Calculated properties

In the lab, NdSBr (P21/c) shows a volume of 27.81 Å³/atom (diffraction). monoclinic NdSBr (#14) was studied in r²SCAN+rVV10, where its volume equals 28.0 Å³/atom. rhombohedral LuCoO2 (#166) was studied in HSE06, where its sizes of the largest moments within atomic spheres (Co) equals 1.92 μB. monoclinic Co(NH3)2Cl2 (#12) was studied in r²SCAN+U+rVV10, where its mean spins with what they induce (Co) equals 3 μB. Bi3O3(PO4) (C2/m) was studied in r2SCAN, where its distance to the next valence band equals 0.13 eV. SrCu2(BO3)2 (I4/mcm) was studied in r2SCAN, where its theoretical least direct gap equals 1.62 eV. Within r²SCAN with HSE06 band edges, a sulfur interstitial in rock-salt calcium sulfide (#225) is found to have a unpaired electrons (charge +1) of 1 and a unpaired electrons (charge 0) of 0.00. Within r2SCAN, monoclinic Ag8Ga3 (#12) is found to have a mean interband ε2 from 800 to 2500 nm of 36. Te substituting for Cl (site 2 of 2) in NiCl2 (P63mc) (1 in 16) was studied in PBEsol (remark: doubtful: it includes the strain energy of another functional's geometry), where its substitution energy equals 1.66 eV. Within r²SCAN+D3(BJ)-ATM, orthorhombic Ca2ZrO4 (#55) is found to have a volume of 13.1 Å³/atom. Within r²SCAN+rVV10, a Pt(100)/BaWO4(001) junction (remark: this method failed a lab check: work of separation) is found to have a work of separation of 0.83 J/m². rhombohedral La8SnSb3Te4 (#166) was studied in r²SCAN+rVV10, where its resistivity times mean free path along worst axis equals 26.5 ×10⁻¹⁶ Ω m². Within r2SCAN, the (001) face of monoclinic trititanium pentoxide (Ti3O5) (#12) (top layer O, then TiO and, on the other side, top layer TiO, then O) is found to have a mean surface energy of 1.03 J/m² and a mean tensile surface stress averaged over directions of 0.4 N/m.